{"formula": "Y4Au3Li", "sg": "P4/mmm, no. 123", "case": "biaxially strained by -1.2% in the (001) plane", "xc": "HSE06", "lowest q = 0 optical phonon frequency ν_opt (minus sign if imaginary) [cm^-1]": 40.08}
{"formula": "antiperovskite Sc3AlC", "sg": "Pm-3m", "case": "(100) surface, ending in Sc2C over ScAl and, on the other side, ending in ScAl over Sc2C", "xc": "r²SCAN", "γ_avg [J/m2]": 1.57, "directionally averaged mean tensile surface stress f [N/m]": 0.7}
{"formula": "Cu2GaF6", "sg": "Pnnm, no. 58", "xc": "HSE06", "computed lowest direct bandgap [eV]": 0.51}
{"formula": "Ba2SmInSe5", "sg": "Cmc2_1, no. 36", "xc": "r2SCAN+rVV10", "volume [Å^3/atom]": 30.1, "measured": "volume = 29.67 Å³/atom (153 K, diffraction)"}